[r²SCAN] BaTaAg [P63/mmc, hexagonal]: net spin moment = 0.0 μB per atom
[PET-OMat-S (machine-learned potential)] TaTiMn [Imma, orthorhombic]: Hill shear modulus = 92.95 GPa, Young's modulus E in the Hill approximation = 242.1 GPa, Poisson's ratio (Hill) = 0.302, longitudinal wave velocity of the polycrystalline aggregate = 5.599 km/s, transverse acoustic velocity v_T in polycrystalline form = 2.980 km/s, Debye temperature (elastic) = 401.9 K
[r2SCAN+rVV10, at 300 K with vibrations] orthorhombic Bi2S3: mean atomic volume = 25 Å³ per atom [experiment: volume 25.11 Å³/atom (diffraction)]
[r²SCAN] TiRuP [P-62m, hexagonal], (10-10) facet, TiRuP termination above Ru and, on the other side, Ru termination above P: mean surface energy γ = 2.24 J/m^2, isotropic part of the mean tensile surface stress = 4.1 N/m